Simulation summary

According to DFT-LDA, PdS (palladium sulfide) in P6_3/mmc, no. 194 (+1% biaxial strain parallel to (0001)) (remark: without LO-TO splitting) has an ω_max(Γ) of 238 cm-1. Experimentally, unstrained PdS (tetragonal PdS, P42/m) has a highest zone-centre phonon of 400.1 cm⁻¹ (ceramic, 10 K, Raman scattering).

According to r2SCAN+rVV10, RbCaNbS4 (rubidium calcium niobium sulfide) in P2_1/m, no. 11 has an E_form of -1.60 eV/atom.

At the r2SCAN+rVV10 level, I-42d CdSnAs2(101) on I-42d AgInSe2(101), fit 2 (remark: this method missed its lab check) shows a valence band lineup (CdSnAs2 measured from AgInSe2) of 0.72 eV and a conduction band lineup (CdSnAs2 measured from AgInSe2) of 0.38 eV.

At the r2SCAN+rVV10 and r2SCAN level, AgGaSiSe4 in I-4, no. 82 shows a frequency of the strongest Raman-active phonon of 135 cm-1, an area percentage of the strongest Raman peak of 32, a Raman efficiency of the strongest peak of 1900 ×10⁻⁹ per cm per sr, a Raman efficiency (total) of 5900 ×10⁻⁹ per cm per sr and an average electronic dielectric constant of 6.95.

At the r2SCAN+rVV10 level, CmPoCl in Pnma, no. 62 shows a main component V_zz of the EFG tensor at Po of -14.2 ×10²¹ V/m², an asymmetry parameter η of the Po EFG tensor of 0.23, a main component V_zz of the EFG tensor at Cl of 3.29 ×10²¹ V/m², an asymmetry parameter η of the Cl EFG tensor of 0.47, a Cl quadrupolar coupling magnitude of 6.50 MHz and a highest nuclear quadrupole resonance frequency of chlorine of 3.37 MHz.

At the DFT (r2SCAN) level, a (100) slab of Ag5SiO4 in Pnnm, no. 58 (outermost layer 2 Ag, subsurface Ag2O) shows an out-of-plane displacement of outer silver atoms (positive away from the slab centre) of -0.41 Å.

At the DFT (r2SCAN) level, Mn8N (manganese nitride) in I4/mmm, no. 139 shows an occupation n_3d per Mn atom of 5.6, an occupied Mn 3d band centre relative to E_F of -3.47 eV, an occupation n_2p per N atom of 4.4 and an occupied N 2p band centre relative to E_F of -6.03 eV.

At the r2SCAN+U level, Ca3CoRhO6 (calcium cobalt rhodium oxide) in P-1, no. 2 (300 K) shows a frequency at which the normalised accumulated lattice thermal conductivity reaches 50% of 67 cm-1 and a frequency at which the normalised accumulated lattice thermal conductivity reaches 90% of 260 cm-1.

According to r2SCAN+U shifted to the HSE06 gap, Na2MnSi2O6 in Pnnm, no. 58 has a refractive index along the a axis at 589 nm of 1.64, an index of refraction for b-polarized light (589 nm) of 1.64 and a refractive index along the c axis at 589 nm of 1.63.

At the r2SCAN+rVV10 level, YCuSnTe3 (yttrium copper tin telluride) in Pnma, no. 62 shows an average Bader volume per Y atom of 16.1 Å^3, an average Bader volume per Cu atom of 16.1 Å^3, an average Bader volume per Sn atom of 25.2 Å^3 and an average Bader volume per Te atom of 37.4 Å^3.

At the DFT (r2SCAN) level, AgCu2AuSn2 intermetallic in Cmcm, no. 63 shows an average volume per atom of 18.2 Å3/atom.

At the r2SCAN+rVV10 level, Cs2KBP2 in C2/m, no. 12 shows a per-axis rms displacement of Cs atoms from equilibrium at 298 K of 0.188 Å, a per-axis rms displacement of K atoms from equilibrium at 298 K of 0.191 Å, a per-axis rms displacement of B atoms from equilibrium at 298 K of 0.154 Å and a per-axis rms displacement of P atoms from equilibrium at 298 K of 0.181 Å.

According to DFT (r2SCAN), Ag5Zn2Al5 intermetallic in C2/m, no. 12 has an optical reflectivity R at 450 nm of 78 %, an optical reflectivity R at 550 nm of 78 %, an optical reflectivity R at 633 nm of 78 % and an optical reflectivity R at 650 nm of 78 %.

At the DFT (r2SCAN) level, CdZn2MoN4 (cadmium zinc molybdenum nitride) in Pmn2_1, no. 31 shows an average volume per atom of 13.1 Å3/atom.

According to r2SCAN+U, CuPdPt2O4 in P2/m has a magnetic moment of 0.00 Bohr magnetons per atom.

According to r2SCAN+U+rVV10, NiZrBr6 (nickel zirconium bromide) in P-31m, no. 162 has an electron effective mass of 45.00 m_e.

At the DFT (r2SCAN) level, KYO2 in R-3m shows a NN Y–O separation of 2.31 Å and a NN K–O separation of 2.79 Å.

According to HSE06 with spin–orbit coupling, electrons in Na2Te (sodium telluride) in Fm-3m, no. 225 has a S (600 K, doping 1e+18 cm⁻³) of -396 uV/K, a S (600 K, doping 1e+19 cm⁻³) of -206 uV/K and a S (600 K, doping 1e+20 cm⁻³) of -68 uV/K.

At the DFT (r2SCAN) level, the Mg–Ga complex (Mg_{Al}–Ga_{Al}) in wurtzite AlN in P6_3mc, no. 186 shows an E_b ((Ga_{Al}–Mg_{Al})^0 formed from Ga_{Al}^0 + Mg_{Al}^0, positive = bound) of 0.02 eV and an E_b ((Ga_{Al}–Mg_{Al})^-1 formed from Ga_{Al}^0 + Mg_{Al}^-1, positive = bound) of -0.02 eV.

At the r2SCAN+U level, CaPuTi2O6 (calcium plutonium titanium oxide) in Pc, no. 7 shows an E_form of -3.43 eV/atom.

At the DFT (r2SCAN) level, AgPtIrO6 (silver platinum iridium oxide) in P-31c, no. 163 (300 K) (remark: metallic, and in good metals electrons carry most of the heat; the lattice part leaves out scattering by electrons, so may be too high) shows a lattice contribution to the thermal conductivity parallel to a of 13 W/(m K), a κ_ph ∥ b of 13 W/(m K) and a lattice thermal conductivity κ_l in the c direction of 3.4 W/(m K).

According to HSE06 with spin–orbit coupling, CaBe2As2 in P-3m1 has an intrinsic Seebeck coefficient along the a axis at 900 K of -129 uV/K, an undoped c-axis Seebeck coefficient at 600 K of 810 uV/K and an undoped c-axis Seebeck coefficient at 900 K of 575 uV/K.

At the DFT (r2SCAN) level, Hf3Pt2Al4 intermetallic in C2/m, no. 12 shows an average Bader volume per Hf atom of 15.0 Å^3, an average Bader volume per Pt atom of 30.5 Å^3 and an average Bader volume per Al atom of 12.3 Å^3.

At the DFT (r2SCAN) level, the (001) surface of UPtGa5 in P4/mmm (ending in half a plane of Pt over 2 Ga) shows a sphere-integrated magnetic moment of the topmost uranium atoms of 2.17 μ_B.

At the DFT (r2SCAN) level, InAlMoO6 in P42nm shows a NN Mo–O separation of 1.88 Å, a NN Al–O separation of 1.90 Å and a NN In–O separation of 2.11 Å.

At the DFT (r2SCAN) level, Rh2Pt2Zn intermetallic in C2/m, no. 12 shows an unscreened Drude plasma energy of 3.69 eV, a lowest principal unscreened plasma frequency of 3.23 eV, a quasi-static Q_LSPR (−ε_1/ε_2) at 633 nm of 0.49, a solar absorptivity of the opaque material of 28 %, a daylight transmittance of a 10 nm film of 12 % and a hyperbolic spectral bandwidth Δ(ħω) of 0.00 eV.

According to hybrid DFT (HSE06), a neutral Si antisite on the Ru site (Si_{Ru}) (12-fold site) in Zr4Ru7Si6 (zirconium ruthenium silicide) in Im-3m, no. 229 (34-atom host supercell) has a density of electronic states g(E) within roughly 0.4 eV on either side of the Fermi level of 0.331 states/eV per atom.

At the DFT (r2SCAN) level, cubic CsCdCl3 in Pm-3m (+3% biaxial strain in the (001) plane) shows a frequency of the lowest Γ-point optical mode (negative values denote imaginary frequencies) of 45.97 cm-1.

According to r2SCAN+rVV10 with HSE06 band edges, hexagonal CdS (10-10) covered by LaCuO2 (11-20) has a valence band lineup (LaCuO2 measured from CdS) of -0.0255 eV and a conduction band lineup (LaCuO2 measured from CdS) of 1.60 eV.

At the hybrid DFT (HSE06) level, ordered In0.2Al0.8P0.8As0.2 in R3m, no. 160 (uniaxial [1-100] strain of -1%) shows a computed band gap E_g of 1.79 eV.

According to DFT (r2SCAN), Ca2RhVO6 (calcium rhodium vanadium oxide) in P2_1/c, no. 14 has a b-axis electron effective mass of 0.59 m_e, an effective electron mass at 3° to the a direction of 0.61 m_e and an effective mass of electrons at an angle of 3° to the normal of the ab plane of 0.73 m_e.

According to DFT (r2SCAN), CdGe2O5 in P-1, no. 2 (600 K) has a lattice heat conductivity of 2.3 W/(m K), a lattice thermal conductivity κ_l in the absence of isotopic disorder of 2.3 W/(m K), a lattice thermal conductivity including grain-boundary scattering (100 nm grains) of 2.0 W/(m K), a phonon thermal diffusivity D_ph of 0.67 mm²/s, a volumetric heat capacity at constant volume of 3.36 MJ/(m³ K) and a mode-heat-capacity-weighted average anharmonic linewidth as a percentage of frequency of 5.2.